| crystal | space group | system | method | remark | result | experimental value |
|---|---|---|---|---|---|---|
| Pd1 Rh2 Ti3 | P4/mmm | - | SevenNet-0 (machine-learned potential) | - | minimum optical phonon frequency ω_min at the Γ point (imaginary modes negative) 51.58 cm^-1 | - |
| alpha-titanium sesquioxide | - | - | rVV10 | - | formation energy per atom -3.10 eV atom⁻¹ | formation enthalpy -1521 kJ/mol (298 K, Kubaschewski thermochemical tables) |
| Ta2Si on Si(001) | - | - | r²SCAN with HSE06 band edges | - | n-type SBH 0.319 eV; p-type SBH 0.800 eV | - |
| As1 Cd1 Ge1 P1 | Cc | As-site O | r²SCAN with HSE06 band edges | further charges may be stable | zero-phonon line for hole capture in charge state -1 0.58 eV; lattice relaxation energy for hole capture by the -1 charge state 0.24 eV; mean phonon energy ħω for hole capture at q = -1 23 meV; lower bound on the Huang–Rhys factor S for hole capture in charge state -1 10.7; classical hole capture barrier (q = -1) 0.11 eV; Eem (radiative h⁺ capture, initial charge -1) 0.33 eV | - |
| C1 Cu1 Pd1 | P-1 | - | DFT-r2SCAN | - | calculated energy band gap 0.00 eV | - |
| P6 Sc1 Y5 | C2/m | - | DFT-r2SCAN | - | unscreened Drude plasma frequency ħω_p 1.88 eV; lowest-energy plasmon 16.52 eV; absorptance averaged over the solar spectrum in the opaque limit 62 %; daylight transmittance of a 10 nm film 40 %; hyperbolic bandwidth 0.00 eV; mean interband ε″ (800–2500 nm) 6.6 | - |
| ordered W0.5Mo0.5Te2 | P-6m2 | - | HSE06+D3 | - | formation energy per atom -0.21 eV atom⁻¹ | - |
| amorphous arsenic-tellurium-selenium (22 at.% As, 37.4 at.% Te and 40.6 at.% Se) | - | - | DFT-HSE06 | a learned potential made the glass | calculated band gap Eg excluding band-tail states 1.658 eV | - |